Simulation summary

| crystal | space group | case | theory | remark | result | expt. |
|---|---|---|---|---|---|---|
| ZrP₂S₇ | Fddd | for T = 600 K | r2SCAN+rVV10 | - | third- to second-order force ratio F3/F2 in percent at classical thermal displacements 21; % of heat-carrying phonon scattering from 4ph processes 11; 100 × κC/(κP + κC) 22 | - |
| film of tetragonal MgF₂(100) on cubic HfO₂(111) | - | - | r2SCAN+rVV10 | - | interface separation energy 1.31 J/m^2; minimum interfacial distance 1.98 Å; interface dipole barrier 0.468 eV | - |
| InNb₄C₂As | P-6m2 | - | r²SCAN | - | average interband ε₂ between 800 and 2500 nm 29 | - |
| ScMgSb (scandium magnesium antimonide) | P4/nmm | - | r²SCAN | - | modulus of elasticity in shear 30.7 GPa; Young's modulus 77.9 GPa; Poisson's ratio ν 0.27; ρ 4.41 g/cc; incompressibility K 53.5 GPa; A^U 0.25 | - |
| CoMgSiO₄ olivine | - | for T = 300 K | r2SCAN+U | - | third- to second-order force ratio F3/F2 in percent at classical thermal displacements 14; % of heat-carrying phonon scattering from 4ph processes 6; 100 × κC/(κP + κC) 7 | - |
| BiPtAlO₆ (bismuth platinum aluminum oxide) | P-31c | - | r²SCAN | - | abs(CQ) for Al 1.22 MHz; highest nuclear quadrupole resonance frequency of aluminum 0.367 MHz; EFG Vzz (O) -13.5 ×10²¹ V/m²; O quadrupolar asymmetry parameter ηQ 0.84; abs(CQ) for O 8.34 MHz; highest nuclear quadrupole resonance frequency of oxygen 2.26 MHz | - |
| cubic double perovskite NbYBa₂O₆ | - | (001)-plane biaxial strain: +0.8% | HSE06@PBE | - | calculated minimum vertical band gap 4.821 eV | unstrained NbYBa2O6 (Fm-3m): band gap 3.8 eV (powder, diffuse reflectance) |
| AlAsO₄ | P-1 | - | r²SCAN | - | volume per atom 8.8 A^3/atom | AlAsO4 (P3121): volume 13.68 Å³/atom (diffraction) |
| RhSe₂ (rhodium selenide) | Pnma | - | r²SCAN | - | ⟨V_Bader⟩(Rh) 15.6 Å^3; ⟨V_Bader⟩(Se) 21.7 Å^3 | - |
| MgInMoF₆ (magnesium indium molybdenum fluoride) | P-31c | - | r2SCAN+U | - | Pugh ratio (K/G) 3.02; speed of sound (longitudinal) 3.80 km s⁻¹; sound velocity vT (shear mode) 1.82 km s⁻¹; vm 2.05 km s⁻¹; Debye temperature 237 K; amorphous limit of the lattice thermal conductivity 0.63 W m⁻¹ K⁻¹ | - |
| Sc2Zn3Al | P63/mmc | - | r²SCAN | - | C_abs/V of a small sphere in water (400–700 nm) 21 μm²/μm³; C_abs/V of a small sphere in water (700–1350 nm) 5.6 μm²/μm³ | - |
| V₅Cr₄Fe intermetallic | P4/mmm | - | r²SCAN | - | unscreened free-carrier plasma energy ħω_p 4.86 eV; lowest principal unscreened plasma frequency 4.14 eV; lowest volume plasmon energy Ep 10.43 eV; absorptance averaged over the solar spectrum in the opaque limit 42 %; daylight transmission at 10 nm thickness 15 %; width of the hyperbolic region 0.00 eV | - |
| Ag₂SnBiTe₄ (silver tin bismuth telluride) | Cmmm | - | GGA-PBEsol | - | DOS within ~0.4 eV of EF 0.439 states/eV per atom; total-energy difference E − E(ordered P2/m) 79.99 meV atom⁻¹ | - |
| VK₃O₃S | P2₁/m | S vacancy defect | DD-RSH-CAM | further charges may be stable | double donor level (+2/+1) above Ev 0.15 eV; double donor level (+2/+1) below Ec 6.27 eV; donor level (+1/0) above Ev 3.85 eV; donor level (+1/0) below Ec 2.56 eV | - |
| SnGeP₂O₈ | C2/m | electrons in the conduction band | HSE06 + SOC | - | maximum power factor per unit relaxation time (PF/τ) at 300 K 18 ×10¹⁰ W/(m K² s); maximum power factor per unit relaxation time (PF/τ) at 600 K 38 ×10¹⁰ W/(m K² s); maximum power factor per unit relaxation time (PF/τ) at 900 K 45 ×10¹⁰ W/(m K² s) | - |
| Y2SnGe2 | P4/mbm | - | r²SCAN | - | density of states at the Fermi level with spin-orbit coupling 0.38 per eV per atom | - |
| film of orthorhombic LaAsTe(101) on tetragonal Cu₂CdSiTe₄(001) | - | - | r2SCAN+rVV10 | - | interface separation energy 0.459 J/m^2; minimum interfacial distance 2.56 Å; interface dipole barrier -0.497 eV | - |
| MgCdY6Al4 | P4/mmm | 2 + 2 superlattice | OFR2 | doubtful: it includes the strain energy of another functional's geometry | ΔHf -0.39 eV/atom | - |
| Ni₄PtGa₃ intermetallic | Pmma | - | r²SCAN | - | ⟨V_Bader⟩(Ni) 11.3 Å^3; ⟨V_Bader⟩(Pt) 17.7 Å^3; ⟨V_Bader⟩(Ga) 11.7 Å^3 | - |
| LuCoC2 | Amm2 | - | r²SCAN | - | unscreened free-carrier plasma energy ħω_p 2.64 eV; lowest principal unscreened plasma frequency 2.07 eV; lowest volume plasmon energy Ep 18.16 eV; absorptance averaged over the solar spectrum in the opaque limit 56 %; daylight transmission at 10 nm thickness 37 %; width of the hyperbolic region 0.68 eV | - |
| CsCuZrSe3 | Cmcm | - | r2SCAN+rVV10 shifted to the HSE06 gap | - | na(589 nm) 3.66; refractive index at 589 nm for light polarized along b 2.67; nc(589 nm) 3.65 | - |
| C₉H₁₉B₁₀N | P-1 | - | r2SCAN+rVV10 | - | per-atom electron population of the occupied N(2p) states 4.1; centre of gravity of the occupied N 2p states with respect to the top of the valence band -3.69 eV | - |
| BaAg₂SnS₄ (barium silver tin sulfide) | I222 | based on the r2SCAN crystal structure | an optimally tuned hybrid with spin-orbit coupling | - | calculated smallest direct gap 2.36 eV | - |
| film of cubic Au(110) on monoclinic Ga₂O₃(100), coincidence cell 2 | - | - | r2SCAN+rVV10 | - | minimum interfacial distance 2.51 Å; interface dipole barrier 0.389 eV | - |